With DFT (r2SCAN), we obtain for C16 Zr₂Ni (I4/mcm) an E_f of -0.3 eV atom⁻¹. Experiment gives it a formation enthalpy of -112 kJ/mol (powder, calorimetry).

Calculations on HfAuGa (P-6m2) with DFT (r2SCAN) yield a density of 13.63 g/cm³, an energy relative to competing phases of -23 meV per atom, an atomisation energy per atom of 4.80 eV atom⁻¹ and a D(EF) of 0.29 per eV per atom.

With PBE+D3(BJ), we obtain for a sheet of PdTaNbS₆ (Cm) (1L) an energy of cleavage of 0.5 J/m^2.

With PET-OMAD-S (machine-learned potential), we obtain for Cu₂SiO₃ (Cmc2₁) a G_VRH of 19.03 GPa, a VRH-averaged elastic modulus E of 51.72 GPa, a ν_VRH of 0.359, a polycrystalline P-wave velocity of 4.261 km/s, a transverse elastic wave velocity in the polycrystal of 2.001 km/s and an elastic Debye temperature θD of 294.3 K.

With a calculation of effective masses (r2SCAN on HSE06's structure, without spin-orbit coupling), we obtain for Ca2ScAsS2 (I4/mmm) a splitting between the spin-up and spin-down valence band maxima of 0.00 eV and a r2SCAN mean effective mass m* of the heavier carrier type of 0.16 m0.

Calculations on ScAlAs₂ (P3m1) with hybrid DFT (HSE06) yield a computed minimum vertical band gap of 2.483 eV.

With DFT (r2SCAN), we obtain for sodium aluminum dioxide (NaAlO₂) (P4₁2₁2) a compression modulus of 86 GPa.

Calculations on a sheet of ScSb₃STe₅ with DFT (r2SCAN) (remark: doubtful) yield a conduction band minimum below the vacuum level of 4.0 eV.

With r2SCAN+U, we obtain for NiMnCl4 (Fdd2) a density of 3.38 g/cm³ and an energy relative to competing phases of 51 meV per atom.

With r2SCAN+rVV10, we obtain for TlYTe₄ (P4/nbm) a computed smallest valence-to-conduction band separation at the same k-point of 1.29 eV.

With mBJ, we obtain for Na₂LiSb (P6₃mc) a hole effective mass (harmonic mean over directions) of 0.551 m0.

Calculations on Ba₃CrN₃ (P6₃/m) with DFT (r2SCAN) yield a density of 5.12 g/cm³, an energy relative to competing phases of -44 meV per atom and an atomisation energy per atom of 4.36 eV atom⁻¹.